Calculated properties

Compound & Symmetry & System & Theory & Remark & Result & experiment \\
\hline
BaPt$_5$ & P6/mmm, no. 191 & - & DFT-HSE06 & - & V/N 19 A^3/atom & - \\
Al$_8$SbAs$_7$ & F-43m, no. 216 & aluminum vacancy, site 16e at 0.13 0.13 0.13 & r2SCAN with HSE06 band edges & further charges may be stable & ZPL energy for hole capture by the 0 charge state 1.04 eV; mean phonon energy of the q → q + 1 hole-capture transition with q = 0 13 meV; emission FWHM at 300 K for hole capture in charge state 0 0.26 eV & - \\
Ca2MgAg3 & P-3m1 & - & DFT-r2SCAN & - & L* 93; color coordinate a* -1; color parameter b* 8; CIELAB chroma 8 & - \\
Pt on AlN(10-10) & - & - & DFT-r2SCAN & - & areal energy density of the interface 2.01 J/m² & - \\
Sr$_2$OIF & Cmme, no. 67 & - & r2SCAN+rVV10 & - & dE_g/dP 26.4 meV/GPa; theoretical band gap volume deformation potential -0.83 eV; theoretical derivative of the smallest direct gap with respect to ln V -0.86 eV; hydrostatic bulk modulus 31.4 GPa & - \\
Cd$_{17}$Tl$_2$ & R-3m, no. 166 & - & DFT-r2SCAN & - & formation energy from the elements 0.0 eV per atom & - \\
Sr$_2$SnN$_2$ & Cmce, no. 64 & - & DFT-r2SCAN & - & bulk modulus K 65 GPa & - \\
amorphous B51C49 at 1.772 g/cm³ & - & - & r2SCAN+rVV10 & a learned potential made the glass & 300 K min. thermal conductivity (Cahill-Pohl) 1.6 W/(m·K); high-temperature k$_{min}$ from the Cahill model 2.6 W/(m·K); longitudinal wave velocity 10.7 km s⁻¹; shear wave speed 6.15 km s⁻¹ & - \\
Ti2BiAs & P63/mmc & - & DFT-r2SCAN & - & average QTAIM atomic volume of Ti 11.3 Å³; average QTAIM atomic volume of Bi 31.8 Å³; average QTAIM atomic volume of As 25.2 Å³ & - \\
TlCaPO4 & P21/m & - & r2SCAN+rVV10 & - & d$_{NN}$(P–O) 1.54 Å; d$_{NN}$(Ca–O) 2.34 Å; d$_{NN}$(Tl–O) 2.79 Å & - \\
Ti(10-10)/1L-WSSe (Se side down) & - & - & r2SCAN+rVV10 with HSE06 band edges & this method failed a lab check: a barrier's change between two contacts, against spectra & electron barrier height 0.858 eV; hole barrier height 1.072 eV & - \\
Bi$_2$Ge$_3$O$_9$ & P6$_3$/m, no. 176 & - & DFT-PBE & - & V/N 16 A^3/atom & volume = 14.86 Å³/atom (diffraction) \\
LuTiGe & P4/nmm, no. 129 & - & DFT-r2SCAN & - & reflectance dip wavelength 670 nm; reflectance at the dip 41 % & - \\
KAgNpS3 & Cmcm & - & DFT-r2SCAN & - & mean phonon frequency ⟨ω⟩ for K atoms 91 cm^-1; mean phonon frequency ⟨ω⟩ for Ag atoms 96 cm^-1; mean phonon frequency ⟨ω⟩ for Np atoms 100 cm^-1; mean phonon frequency ⟨ω⟩ for S atoms 222 cm^-1 & - \\
TlNpO$_2$(CO$_3$) & P6$_3$/mmc, no. 194 & - & r2SCAN shifted to the HSE06 gap & - & direct absorption onset at α = 1 μm⁻¹ 4.65 eV; theoretical absorption onset relative to the band gap 0.62 eV; direct absorption onset at α = 10 μm⁻¹ 7.09 eV; linear absorption coefficient (direct transitions, 589 nm) 0.00 per μm; ideal PCE at 0.5 μm absorber thickness (direct transitions only) 0.0 % & - \\
Nb3TiSi2Sn2 & P-3m1 & P-3m1 order with 5% unlike pairs & OFR2 & doubtful: it includes the strain energy of another functional's geometry & configurational energy (P3m1 ordering taken as zero) -0.885 meV/atom & - \\
MgSbS2Cl & C2/m & - & r2SCAN+rVV10 & - & elastic stiffness constant C$_{44}$ 28.2 GPa; elastic stiffness constant C$_{55}$ 21.0 GPa; elastic stiffness constant C$_{66}$ 35.6 GPa; elastic stiffness constant C$_{15}$ 1.4 GPa; elastic stiffness constant C$_{25}$ 3.6 GPa; elastic stiffness constant C$_{35}$ 1.8 GPa & - \\
YRh$_2$Ga$_5$ & Immm, no. 71 & - & DFT-r2SCAN & - & real dielectric function ε$_1$(633 nm) -2.6; imaginary dielectric function ε$_2$(633 nm) 18 & - \\
Cs$_2$KCdF$_6$ & Fm-3m, no. 225 & - & DFT-r2SCAN & - & T$_{MF}$ 400 K; asymptotic Curie temperature 382 K; magnon bandwidth 2080 meV & - \\
Cs$_3$W$_2$NCl$_{10}$ & I4/mmm, no. 139 & - & r2SCAN+U+rVV10 & - & total magnetic moment per atom 0.0 Bohr magnetons per atom & - \\
Pt$_8$Ni & I4/mmm, no. 139 & (100) face, 4.1 Å film & PBEsol+SOC & doubtful & work function 5.3 eV & - \\
CuTmSrSe3 & Cmcm, No. 63 & - & DFT-HSE06 & 4f levels left out & theoretical band gap 1.9 eV & smallest direct gap = 2.33 eV (powder, optical absorption) \\
Zn2SnSiP4 & I-4 & - & r2SCAN + SOC & - & thermopower S (undoped, T = 900 K) 106 μV/K & - \\
RhAsSe & P2$_1$3, no. 198 & - & r2SCAN + SOC & The undoped crystal's own electrons and holes change the coefficient by 10 μV/K or more up to 10¹⁸ per cm³ at 900 K, and the second set's often at heavier doping and lower temperature too. Those values hang on the gap, and on giving electrons and holes the same relaxation time. r2SCAN usually makes a gap too narrow. HSE06 gives these bands a gap of 1.47 eV & thermopower S (undoped, T = 600 K) 380 μV/K; thermopower S (undoped, T = 900 K) 231 μV/K & - \\
V(SO$_4$)F & P-1, no. 2 & - & r2SCAN+U & - & V/N 12 A^3/atom & - \\
Sc$_2$Al$_2$Ge$_2$C & I4/mmm, no. 139 & - & DFT-r2SCAN & - & unscreened free-electron (Drude) plasma energy 2.70 eV; unscreened plasma energy (minimum over polarisation directions) 2.51 eV; lowest volume plasmon energy E$_p$ 16.72 eV; solar-weighted absorptance of an optically thick sample 48 %; VLT (10 nm film) 21 %; spectral width of the indefinite-permittivity range 0.00 eV & - \\
L10 NiPt & - & +2.4% biaxial strain in the (100) plane, other dimensions held & PBEsol+DMFT & - & largest long-lived d-shell local moment in the paramagnetic state 0.365 μ_B; maximum short-time (τ = 0) d-shell moment 1.071 μ_B; mass enhancement m*/m 1.700 & - \\
Hg$_2$Tl$_6$SeS$_2$ & C2/m, no. 12 & - & r2SCAN+rVV10 & - & V$_{zz}$ at the Se nucleus 8.29 ×10²¹ V/m²; asymmetry parameter of the electric field gradient at Se 0.69; V$_{zz}$ at the S nucleus -2.92 ×10²¹ V/m²; asymmetry parameter of the electric field gradient at S 0.42; magnitude of the S quadrupole coupling constant 4.91 MHz; frequency of the uppermost S NQR line 2.52 MHz & - \\
YMgTiS4 & Imma & - & r2SCAN shifted to the HSE06 gap & - & zero-frequency electronic refractive index 2.37; ε$_{inf}$ 5.63; n at 589 nm 2.95; Δn (long-wavelength limit) 0.132; birefringence at 589 nm 0.664; direct absorption onset at α = 1 μm⁻¹ 2.13 eV & - \\
Ba$_8$HfTi$_7$O$_{24}$ & I4mm, no. 107 & neutral oxygen vacancy, site 8d at 0.25 0 0.12, O-rich & DFT-r2SCAN & - & E$_{form}$ 5.1 eV & - \\
PdAuZn & I4mm, no. 107 & - & DFT-PBEsol & - & bulk modulus K 166 GPa & - \\
Cu2ZnTiS4 & I-42m & - & DFT-r2SCAN & - & number of electrons in occupied 3p states per S atom 4.9; occupied S 3p band center relative to the valence band maximum -3.64 eV & - \\